First-principles data

formula & symmetry & case & theory & remark & cell volume per atom [Å^3/atom] & expt. \\
\hline
CsTlV2Br8 & R-3 & - & r2SCAN+U+rVV10 & - & 35.5 & - \\
AlGa2AsO7 & Cm & - & r2SCAN meta-GGA & - & 11.2 & - \\
orthorhombic Os8NbTa & Amm2 & - & r2SCAN meta-GGA & - & 14.8 & - \\
tetragonal Ir3RuSc2Si4 & P-4m2 & - & r2SCAN meta-GGA & - & 15.8 & - \\
BaSb & P-62m & - & r2SCAN+rVV10 & - & 42.9 & - \\
cubic MgSiF6 (magnesium silicofluoride) & Fm-3m & - & r2SCAN meta-GGA & - & 12.2 & - \\
orthorhombic ZnPd2Ca2 & Immm & - & MACE-MPA-0 (machine-learned potential) & - & 21.9 & - \\
monoclinic FeLi3O4 & P2/c & - & r2SCAN+U & - & 8.2 & - \\
rock-salt cadmium(II) sulfide & Fm-3m & ε_biax = +2.4% in the (111) plane & DFT (PBEsol) & - & 20.2 & unstrained CdS (F-43m): volume = 24.81 Å³/atom (diffraction) \\
In2VO5 & Pna21 & - & r2SCAN+U & - & 11.7 & In2VO5 (Pnma): volume = 11.62 Å³/atom (diffraction) \\
tetragonal Ga3CuSb2Se2 & P-4m2 & - & r2SCAN0 & - & 25.0 & - \\
monoclinic In3Na2RbBr6 & C2/m & - & r2SCAN+rVV10 & - & 32.9 & - \\
Zr3Pd2Zn & P4mm & - & MACE-MPA-0 (machine-learned potential) & - & 18.8 & - \\
Mg3ZnZr4Rh4 & I4mm & - & HSEsol & - & 17.1 & - \\
orthorhombic Tl3VO4 (thallium(I) orthovanadate) & Imm2 & -1.5% [100] uniaxial strain & MACE-MPA-0 (machine-learned potential) & - & 22.1 & - \\
Nb3Fe8Zn & P3m1 & - & DFT (PBEsol) & - & 12.2 & - \\
tetragonal NiHf4 & I4/m & at 6 gigapascals & r2SCAN meta-GGA & - & 18.6 & - \\
monoclinic Al2AuCu8 & C2/m & - & r2SCAN meta-GGA & - & 12.6 & - \\
orthorhombic PtNi3V6 & Amm2 & - & DFT (PBEsol) & - & 12.3 & - \\
tetragonal Ir4NiLa2P3 & P-4m2 & - & r2SCAN meta-GGA & - & 16.9 & - \\
tetragonal AgCu3 & I4/mmm & - & HSE06 hybrid DFT & - & 13.5 & - \\
monoclinic In5BN5As & Cm & - & DFT (PBEsol) & doubtful: the cells may differ in a second way, such as a distortion that only some of them made, so their differences needn't come from the stated change & 16.3 & - \\
HfO2 & Pnma & - & DFT (PBEsol) & doubtful: two programs disagree under PBEsol & 11.5 & HfO2 (P21/c): volume = 11.53 Å³/atom (diffraction) \\
La4MnGa12 & Im-3m & - & r2SCAN meta-GGA & - & 21.0 & - \\
rhombohedral BaTe (barium monotelluride) & R3m & - & HSE06 hybrid DFT & - & 43.8 & BaTe (Fm-3m): volume = 42.62 Å³/atom (diffraction) \\
orthorhombic Pb2FeTaO6 (lead ferrotantalate) & Pmm2 & - & DFT (PBEsol) & not the ground state & 12.6 & - \\
YRh4CuGa2 & P4/mmm & - & r2SCAN meta-GGA & - & 14.7 & - \\
monoclinic SnHgK2I4 & C2/m & - & r2SCAN+rVV10 & - & 39.6 & - \\
tetragonal Mg2Au2Y & I4/mmm & - & r2SCAN+SOC & - & 21.2 & - \\
orthorhombic UTeSe & Pnma & - & r2SCAN+rVV10 & - & 26.3 & - \\
NaScGe2O6 & C2/c & - & r2SCAN meta-GGA & - & 12.4 & volume = 12.38 Å³/atom (293 K, diffraction) \\
rhombohedral SrTeCl6 & R-3 & - & r2SCAN+rVV10 & - & 28.6 & - \\